First-principles data

Formula  Space group  Case  Theory  Result  measured
W-Co-Ag compound WCo2Ag  P4/mmm, No. 123  -  MACE-MPA-0 (machine-learned potential)  stiffness matrix element C44 116.7 GPa; Poisson's ratio (Hill) 0.341; isotropic aggregate V_P 4.922 km s⁻¹; transverse wave speed c_T in a polycrystalline solid 2.417 km s⁻¹; elastic Debye temperature θ_D 340.4 K  -
strontium phosphide SrP  P-62m, No. 189  -  PET-OMAD-S (machine-learned potential)  stiffness matrix element C44 34.28 GPa; Poisson's ratio (Hill) 0.251; isotropic aggregate V_P 4.796 km s⁻¹; transverse wave speed c_T in a polycrystalline solid 2.765 km s⁻¹; elastic Debye temperature θ_D 303.0 K  -
niobium phosphide NbP  I41md, No. 109  -  GGA-PBEsol  stiffness matrix element C44 110.3 GPa; Poisson's ratio (Hill) 0.264; isotropic aggregate V_P 7.324 km s⁻¹; transverse wave speed c_T in a polycrystalline solid 4.149 km s⁻¹; elastic Debye temperature θ_D 550.4 K  C44 109 GPa (tetragonal non-centrosymmetric, single crystal, 77 K, ultrasound pulse-echo)
hafnium molybdenum nitride HfMoN2  P-6m2, No. 187  -  PET-OMAD-S (machine-learned potential)  stiffness matrix element C44 131.5 GPa; Poisson's ratio (Hill) 0.308; isotropic aggregate V_P 6.153 km s⁻¹; transverse wave speed c_T in a polycrystalline solid 3.239 km s⁻¹; elastic Debye temperature θ_D 492.0 K  -
indium gallium aluminum phosphide InGaAl4P6  P3m1, No. 156  -  GFN1-xTB (tight binding)  stiffness matrix element C44 29.67 GPa; largest normal-mode wavenumber at the simulation cell's Brillouin-zone center 407.0 cm⁻¹  -
Cu-Al compound CuAl3  I4/mmm, No. 139  -  PET-OMAD-S (machine-learned potential)  stiffness matrix element C44 21.72 GPa; Poisson's ratio (Hill) 0.361; isotropic aggregate V_P 5.565 km s⁻¹; transverse wave speed c_T in a polycrystalline solid 2.594 km s⁻¹; elastic Debye temperature θ_D 354.6 K  -
ilmenite-type MgGeO3  R-3, No. 148  external pressure of 12 GPa  PET-OMAD-S (machine-learned potential)  stiffness matrix element C44 107.1 GPa; Poisson's ratio (Hill) 0.288; isotropic aggregate V_P 8.501 km s⁻¹; transverse wave speed c_T in a polycrystalline solid 4.638 km s⁻¹; elastic Debye temperature θ_D 734.7 K  MgGeO3 (ilmenite structure, R-3) at ambient pressure: longitudinal speed of sound 7.97 km/s (polycrystal), transverse speed of sound 4.21 km/s (polycrystal)
yttrium aluminum nitride YAlN2  P3m1, No. 156  -  PET-OMAD-S (machine-learned potential)  stiffness matrix element C44 14.16 GPa; Poisson's ratio (Hill) 0.404; isotropic aggregate V_P 6.155 km s⁻¹; transverse wave speed c_T in a polycrystalline solid 2.473 km s⁻¹; elastic Debye temperature θ_D 345.2 K  -